compound & symmetry & system & method & result & measured \\
\hline
Y4RuAl & C2/c & - & DFT (r2SCAN) & mean Bader effective charge QB of Y 1.20 e; mean Bader effective charge QB of Ru -2.47 e; mean Bader effective charge QB of Al -2.32 e & - \\
tetragonal Li₂CN₂ & I4/mmm & - & DFT (r2SCAN) & bulk modulus K 53 GPa & - \\
tetragonal Cu₂BiAlSe₄ & I4̄2m & - & DFT-PBEsol & median optical transition energy 3.170 eV & - \\
Ge0.5625Si0.4375/Si0.4375Ge0.4375Sn0.125 interface, strained to Ge0.5625Si0.4375 (001) & - & - & HSE06+SOC & conduction band discontinuity ΔEc (positive if higher in Si₀.₄₃₇₅Ge₀.₄₃₇₅Sn₀.₁₂₅) -0.0241 eV; valence band discontinuity ΔEv (positive if higher in Ge0.5625Si0.4375) -0.309 eV; calculated band gap Eg of Ge0.5625Si0.4375 0.958 eV; calculated band gap Eg of Si₀.₄₃₇₅Ge₀.₄₃₇₅Sn₀.₁₂₅ 0.625 eV & - \\
Ca5Cu & C2/m & - & DFT (r2SCAN) & mean Bader effective charge QB of Cu -2.97 e & - \\
triclinic C₁₅H₁₈N₂O₂S & P1̄ & vacant O site (Va_O), site multiplicity 2, Wyckoff letter i, coordinates 0.37, 0.4, 0.71 & r2SCAN+rVV10 with HSE06 band edges & number of unpaired electrons in the +1 charge state 1; number of unpaired electrons in the 0 charge state 0.00 & - \\
V & Pm-3n & - & DFT (r2SCAN) & mean Bader effective charge QB of V 0.00 e & - \\
monoclinic Ti₈NbBi₂ & C2/m & - & DFT (r2SCAN) & magnitude of the Bi quadrupole coupling constant 56.7 MHz; highest ν_NQR(Bi) 9.20 MHz & - \\
orthorhombic BaO₃ & Aea2 & - & hybrid DFT (HSE06) & minimum vertical separation between the two lowest conduction bands near the CBM (HSE06, up to 5 eV) 0.32 eV & - \\
triclinic Ba₂Al₃O₆F & P1̄ & - & DFT (r2SCAN) & volume 15.3 A^3/atom & - \\
Ga2AlN3 & Imm2 & - & hybrid DFT (HSE06) & calculated E_gap 3.77 eV & Ga2AlN3 (alloy, P63mc): band gap = 4.09 eV (film, photoluminescence peak) \\
cubic Nd₃BiO₆ & Ia3̄ & - & DFT (r2SCAN) & formation energy per atom -3.02 eV/atom & - \\